DFT results

formula	space group	system	method	remark	result	lab value
MgGa$_2$I$_8$	C2/m, no. 12	-	r2SCAN+rVV10	-	Mg root mean square displacement (1D RMSD) at 298 K 0.167 Å; Ga root mean square displacement (1D RMSD) at 298 K 0.158 Å; I root mean square displacement (1D RMSD) at 298 K 0.173 Å	-
Y$_5$Mn$_2$Te$_2$	Cmcm, no. 63	-	r2SCAN+rVV10	-	bulk elastic modulus 60 GPa	-
LaCu$_3$Al$_2$Ta$_2$O$_{12}$	Pn$\bar{3}$, no. 201	-	r2SCAN	the magnetic order is undecided	largest site-resolved magnetic moment 0.49 μB; saturation magnetisation μ_0M_s 0.11 T; abs(P(E$_F$)) 100 %; E(lowest non-FM order) − E(FM) 3 meV per magnetic atom	-
Ba$_3$Sr$_2$Ca	Cmmm, no. 65	-	r2SCAN	-	magnetic moment 0.00 Bohr magnetons per atom	-
Ta$_2$Ge	Pnma, no. 62	-	r2SCAN	-	density of states at the Fermi energy 0.33 per eV per atom	-
YCu$_2$Ge$_2$	I4/mmm, no. 139	-	r2SCAN	-	plasma frequency 4.8 eV; root-mean-square Fermi velocity 0.79 ×10⁶ m/s; logarithmic moment ω$_{ln}$ of the Eliashberg function 15 meV; α²F(ω)/ω-weighted RMS phonon energy 18 meV; λ⟨ω²⟩ 84 meV²; energy below which phonons contribute 50% of the EPC constant λ 15 meV	-
Ni$_6$GeSi	P4/mmm, no. 123	-	r2SCAN	-	lightness in the CIE L*a*b* color space 86; a* -1; b* coordinate in CIELAB colour space 7; chroma C* 7	-
MgZnO$_2$	Cmmm, no. 65	(001)-plane biaxial strain: +1%	r2SCAN	-	calculated minimum direct band gap 2.591 eV	MgZnO2 (alloy, P63mc): band gap 4.5 eV (film)
Sc$_3$Zr$_5$N$_8$	R$\bar{3}$m, no. 166	O substitutional on N (next to 3 Sc and 3 Zr), 1 out of 16	PBEsol	-	substitution energy -1.80 eV	-
BaCuCrF$_7$	C2, no. 5	-	r2SCAN+U	-	E_above_hull 2 meV/atom; ρ 4.93 g/cm3	-
CrPdP	P$\bar{6}$2m, no. 189	-	r2SCAN with spin–orbit coupling	-	MAE density 0.16 MJ/m³; MAE 0.042 meV per magnetic atom; magnetocrystalline anisotropy field μ₀H_A 0.46 T; κ (magnetic hardness) 0.51; theoretical (BH)_max 150 kJ/m³; magnetization due to electron spin 0.87 T	-
La$_2$Ni$_4$Sb$_3$P	P$\bar{4}$m2, no. 115	-	r2SCAN	-	C$_{abs}$/V of a small sphere in water (400–700 nm) 17 μm²/μm³; C$_{abs}$/V of a small sphere in water (700–1350 nm) 7.1 μm²/μm³	-
ZnO (zinc monoxide)	P6$_3$mc, no. 186	vanadium substitutional on Zn, 2b site (1/3, 2/3, 0.83)	r2SCAN with HSE06 band edges	further charges may be stable	reorganisation energy λ for electron capture by a centre of charge +3 0.91 eV; average phonon energy ⟨ħω⟩ for electron trapping at a defect of charge +3 72 meV; lower limit of the Huang-Rhys parameter for electron capture at q = +3 12.5	-
Ti$_4$GaC$_3$ MAX phase	-	-	r2SCAN	-	ħω_p (intraband, unscreened) 3.15 eV; lowest bare plasma energy over all polarisations 1.63 eV; lowest-energy plasmon 12.30 eV; percentage of solar radiation absorbed by an opaque slab 47 %; visible light transmittance of a 10 nm film 24 %; width of the hyperbolic frequency range 0.00 eV	-
α-Al2O3	R-3c	interstitial H	r2SCAN	-	(−/+) thermodynamic transition level above the valence band edge 4.64 eV	-
calcium ferrite-type strontium indium oxide	-	-	r2SCAN	-	phonon free energy at 50 K 55 meV/atom; phonon free energy at 100 K 53 meV/atom; phonon free energy at 200 K 43 meV/atom; phonon free energy at 298 K 24 meV/atom; phonon free energy at 600 K -72 meV/atom; phonon free energy at 1000 K -257 meV/atom	-
CrRhAsO6	P-31c	-	r2SCAN+U	-	bulk/shear modulus ratio 1.84; longitudinal wave speed c$_L$ 8.03 km s⁻¹; shear sound velocity 4.51 km s⁻¹; mean acoustic wave velocity 5.01 km s⁻¹; Θ$_D$ 702 K; minimum lattice thermal conductivity κ$_{min}$ 2.1 W/mK	-
La$_2$Ni$_3$Zn$_2$	C2/m, no. 12	-	r2SCAN	-	occupation n_3d per Zn atom 9.9; mean energy of the filled zinc 3d states measured from the Fermi level -7.42 eV	-
Sr$_2$CuCrO$_3$S	P4/nmm, no. 129	-	r2SCAN	-	mean Sr on-site force constant 120 N/m; mean Cu on-site force constant 38 N/m; mean Cr on-site force constant 345 N/m; mean O on-site force constant 170 N/m; mean S on-site force constant 104 N/m	-
Cu2SiO3	Cmc21	+1.6% biaxial strain in the (100) plane, other dimensions held	PET-MAD-S 1.6+D3(BJ) (machine-learned potential)	-	softest optical mode frequency at q = 0 (negative if unstable) 61.27 cm-1	-
alpha-(UO$_2$)$_2$(C$_2$O$_4$)(OH)$_2$·2H$_2$O	-	-	r2SCAN+rVV10	-	bulk/shear modulus ratio 1.86; longitudinal wave speed c$_L$ 3.43 km s⁻¹; shear sound velocity 1.92 km s⁻¹; mean acoustic wave velocity 2.14 km s⁻¹; Θ$_D$ 283 K; minimum lattice thermal conductivity κ$_{min}$ 0.80 W/mK	-
CaLa$_2$PdO$_6$	P2$_1$/c, no. 14	-	r2SCAN	-	E_above_hull 0.0 meV/atom; cohesive energy 5.83 eV/atom; ρ 6.32 g/cm3	-
CsPrZnTe3	Cmcm	-	r2SCAN+rVV10	-	ΔE$_f$ -1.31 eV/atom	-
Ca$_2$HfSnO$_6$	C2/m, no. 12	in the unit cell of Sr$_2$HfSnO$_6$	HSE06+BSE	-	n$_{BSE}$(589 nm) 2.100	-